Computed values

According to PBEsol, BaHfP2O8 [C2/m] (+1.5% uniaxial strain along [001], other dimensions held) (remark: without LO-TO splitting) has a top zone-centre optical mode of 1167 cm-1. At the r2SCAN level, CdSiAsP [Cc, No. 9] (remark: without LO-TO splitting) shows a top zone-centre optical mode of 470 cm-1. At the SG4 level, In₂GeTe [I4̄2d, No. 122] (+1.6% equibiaxial strain in (001), other strain components zero) (remark: without LO-TO splitting) shows a top zone-centre optical mode of 229 cm-1. According to HSE06, Al₃InSe₄ [Pm3̄m, No. 221] (uniaxially strained by +1.6% along [110], zero transverse strain) (remark: without LO-TO splitting) has a top zone-centre optical mode of 184 cm-1. At the r2SCAN+U level, CaNiTi2O6 [C2/c] (remark: has imaginary modes; without LO-TO splitting) shows a top zone-centre optical mode of 801 cm-1. At the r2SCAN level, Ba₂Cu₇(AsO₄)₆ [P1̄, No. 2] (remark: without LO-TO splitting) shows a top zone-centre optical mode of 882 cm-1. According to HSE06, InCuSe₂ [R3̄m, No. 166] (remark: without LO-TO splitting) has a top zone-centre optical mode of 305 cm-1. As measured, InCuSe2 (I-42d) has a highest zone-centre phonon of 212 cm⁻¹ (unpolarised far-infrared reflectivity). According to rVV10, Ti₂S₃Te [P3m1, No. 156] (remark: without LO-TO splitting) has a top zone-centre optical mode of 356 cm-1.